r2SCAN+U gives monoclinic Cu₃Mg₃(AsO₄)₄ (space group P2₁/c) a ΔE_hull of 11 meV atom⁻¹ and a mass density of 4.36 g/cc. Measurements on Cu2FeSiS4 (Pmn21) find an ordered moment of 2.9 μB (for Fe, give or take 0.1, at 2 K, by neutron diffraction, on a powder). DFT-r2SCAN gives orthorhombic Cu₂FeSiS₄ (space group Pmn2₁) a max. atomic-sphere spin moment ms of 3.21 μB and an energy by which the best altermagnetic configuration is favored over the best non-altermagnetic one of -7.3 meV per magnetic atom. DFT-HSE06 gives orthorhombic Hf₃TiCN₃ (space group Immm) a density of electronic states g(E) within roughly 0.2 eV on either side of the Fermi level of 0.243 states/eV per atom. r2SCAN+rVV10 gives rhombohedral SrZrAs₂ (space group R-3m) a resistivity × MFP, worst axis of 98.0 ×10⁻¹⁶ Ω m².